Computed values

crystal & symmetry & system & method & volume per atom [Å³ per atom] & observed \\
\hline
BaCaPCl & R3m, no. 160 & - & GGA-PBEsol & 29.2 & - \\
MgAl$_2$ & P6$_3$/mmc, no. 194 & - & r²SCAN & 18.4 & - \\
TaV$_5$Pd$_4$ & Cmmm, no. 65 & - & r²SCAN & 14.4 & - \\
Ac2GeBr2 & R-3m & - & r2SCAN+rVV10 & 36.7 & - \\
Nb2VRh & P4/mmm & +3% biaxial strain in the (001) plane & HSE & 16.1 & - \\
FeHf$_5$Te$_3$ & Pnma, no. 62 & - & r²SCAN & 24.6 & - \\
SrCl$_6$F$_2$ & P-1, no. 2 & - & r2SCAN+rVV10 & 24.2 & - \\
Tl$_6$Ti$_2$O$_6$Se & C2/m, no. 12 & - & r2SCAN+rVV10 & 22.5 & - \\
LaMgCu$_{17}$ & R3m, no. 160 & - & r²SCAN & 13.4 & - \\
V$_6$Cr$_5$Rh & Immm, no. 71 & - & r²SCAN & 12.8 & - \\
Ti$_2$Nb$_2$NiCu$_3$ & Pmm2, no. 25 & - & SevenNet-0 (machine-learned potential) & 14.5 & - \\
barium zincate (BaZnO$_2$) & P3$_1$21, no. 152 & - & r²SCAN & 16.8 & volume 16.84 Å³/atom (diffraction) \\
LaRuSn & P4/nmm, no. 129 & - & GGA-PBEsol & 24.4 & - \\
hexagonal InGaO3 & P63/mmc & - & r2SCANh & 11.4 & volume 11.42 Å³/atom (diffraction) \\
YAgGe & P6$_3$/mmc, no. 194 & - & PET-MAD-S 1.6 (machine-learned potential) & 21.3 & - \\
MgPbSnS$_3$ & P3m1, no. 156 & - & rSCAN & 23.0 & - \\